{"compound": "COS", "space_group": "R3m", "method": "HSE06+D3", "highest vibration at Γ, without the longitudinal shift, in HSE06 [cm⁻¹]": 2088, "scattering efficiency of the strongest Raman line above 50 cm⁻¹ in HSE06 [10⁻⁹ per cm and steradian]": 784.6, "share of the strongest Raman line in the spectrum's area, in HSE06 [%]": 84, "scattering efficiency of all the Raman lines above 50 cm⁻¹, longitudinal ones aside, in HSE06 [10⁻⁹ per cm and steradian]": 938.0, "frequency of the strongest Raman line in HSE06 [cm⁻¹]": 94, "observed": "COS (R3m): highest zone-centre phonon = 2004 cm⁻¹ (film, 65 K, infrared transmission at normal incidence)"}